First-principles data

crystal & symmetry & system & functional & remark & result & experiment \\
\hline
Nb3Ir & Pm-3n, no. 223 & - & r2SCAN meta-GGA & - & plasma frequency 4.15 eV; rms Fermi velocity 4.55 ×10⁵ m/s; resistivity times mean free path 13.9 ×10⁻¹⁶ Ω m² & - \\
SrCuIrO6 & C2, no. 5 & - & r2SCAN meta-GGA & - & gap slope with pressure -9.7 meV/GPa; theoretical gap slope with log volume 0.81 eV; theoretical least direct gap slope with log volume 0.55 eV; log moment slope with log volume 0.13; hydrostatic bulk modulus 83.3 GPa & - \\
La4AsTe7 & P-4m2, no. 115 & - & r2SCAN+rVV10 & metallic, and in good metals electrons carry most of the heat & bulk over shear modulus 1.92; longitudinal sound speed 3.89 km/s; transverse sound speed 2.16 km/s; mean sound speed 2.40 km/s; Debye temperature 228 K; minimum lattice thermal conductivity 0.46 W/(m K) & - \\
ZrIr & Cmcm, no. 63 & - & r2SCAN meta-GGA & - & elastic constant (C44) 102 GPa; elastic constant (C55) 90.8 GPa; elastic constant (C66) 55.0 GPa & - \\
MoReS3Se & P3m1 & at 2 GPa & rev-vdW-DF2 & - & volume 17.8 Å³ per atom & - \\
monoclinic ZnAs2 & - & - & r2SCAN meta-GGA & - & theoretical band gap 0.52 eV & band gap = 0.9 eV (298 K) \\
WMoVC3 & P-6, no. 174 & - & DFT (PBEsol) & without LO-TO splitting & top optical phonon 671 cm⁻¹ & - \\
amorphous Ga/Zn-doped In2O3 (18 cation % Ga and 6 cation % Zn) & - & - & r2SCAN+rVV10 & a learned potential made the glass & harmonic heat capacity (500 K) 0.440 J/(g K); harmonic heat capacity (600 K) 0.452 J/(g K) & - \\
GeWO4 & P-42_1m, no. 113 & - & r2SCANh & without LO-TO splitting & top optical phonon 992 cm⁻¹ & - \\
Ge4Se3S & Pmn21 & - & r2SCAN + SOC & - & r2SCAN gap with the coupling 0.92 eV & GeS0.25Se0.75 (alloy, Pnma): band gap = 1.27 eV (nanostructure, diffuse reflectance) \\
Ca2Pt3Sn & R-3m & - & r2SCAN meta-GGA & - & electrons per atom (filled shells, Pt 5d) 9.2; band centre from the Fermi level (filled shells, Pt 5d) -3.37 eV; electrons per atom (filled shells, Sn 5s) 1.5; band centre from the Fermi level (filled shells, Sn 5s) -8.38 eV; electrons per atom (filled shells, Sn 5p) 3.2; band centre from the Fermi level (filled shells, Sn 5p) -3.82 eV & - \\
Ba2ZnTeO6 & Fm-3m, no. 225 & - & HSE06 hybrid DFT & - & electronic permittivity 4.01; refractive index 2.00; birefringence 0.000; reflectance below the gap 0.111; electronic polarisability 16.2 Å³ per formula unit & - \\
Sc3Ru3Ge2B & P-62m & - & r2SCAN meta-GGA & - & resistivity times mean free path along worst axis 43.3 ×10⁻¹⁶ Ω m² & - \\
WMoS3Se & P3m1, no. 156 & - & PET-MAD-S 1.6+D3(BJ) (machine-learned potential) & without LO-TO splitting & top optical phonon 438 cm⁻¹ & - \\
LaPtGe & I4_1md, no. 109 & (110) face & DFT (PBEsol) & - & work function 3.68 eV & - \\
Ti2Rh9Cu & P4/mmm & - & r2SCAN meta-GGA & - & plasma frequency 4.91 eV; rms Fermi velocity 4.05 ×10⁵ m/s; resistivity times mean free path 9.38 ×10⁻¹⁶ Ω m²; lowest plasma frequency 4.17 eV; highest plasma frequency 5.24 eV; resistivity times mean free path along best axis 8.42 ×10⁻¹⁶ Ω m² & - \\
Zn4TeSe3 & Pm-3m, no. 221 & - & HSE06 hybrid DFT & - & theoretical band gap 0.00 eV & - \\
Ga4TiO8 & C2/m, no. 12 & temperature: 300 & Boltzmann equation in the hybrid HSE06 & - & mean lattice thermal conductivity at 300 K by the Boltzmann equation in HSE06 9.87 W/(m K); lattice thermal conductivity in its worst direction at 300 K by the Boltzmann equation in HSE06 5.03 W/(m K); ratio of the best direction's lattice thermal conductivity to the worst's at 300 K by the Boltzmann equation in HSE06 3.34; mean width of the phonons, as a share of their frequency, at 300 K by the Boltzmann equation in HSE06 2.59 %; share of the lattice thermal conductivity that is tunnelling between modes at 300 K by the Boltzmann equation in HSE06 5.26 % & - \\
Ba4Ag3Cu & Pmm2 & neutral Ag-on-Cu antisite, 32-atom cell & r2SCAN meta-GGA & - & largest shift of a host atom 0.088 Å & - \\
Cu2CdSiTe2Se2 & Fmm2, no. 42 & v_Te center, in the growth environment that most promotes this defect & r2SCAN+rVV10 with HSE06 band edges & - & formation energy with Fermi level in mid gap 1.86 eV & - \\
Y3Ir2Au & P4/mmm, no. 123 & - & r2SCAN meta-GGA & - & unscreened plasma energy of free electrons 4.98 eV; least unscreened plasma energy over polarisations 4.86 eV; lowest plasmon 12.07 eV; plasmonic quality −ε1/ε2 at 633 nm 0.68; sunlight absorbed by an opaque piece 38 %; daylight through a 10 nm film 47 % & - \\
Ti2V2C3N & R-3m & - & vdW-DF2 & - & volume 9.9 Å³ per atom & - \\
MnRh12Pt3 & P4/mmm, no. 123 & - & r2SCAN meta-GGA & - & resistivity times mean free path along worst axis 8.64 ×10⁻¹⁶ Ω m²; spin polarisation of current 19 % & - \\
Na4Pd(PO4)2 & C2/m, no. 12 & - & r2SCAN meta-GGA & - & mean Bader charge (Na) 0.90 e; mean Bader charge (Pd) 0.83 e; mean Bader charge (P) 3.83 e; mean Bader charge (O) -1.51 e & - \\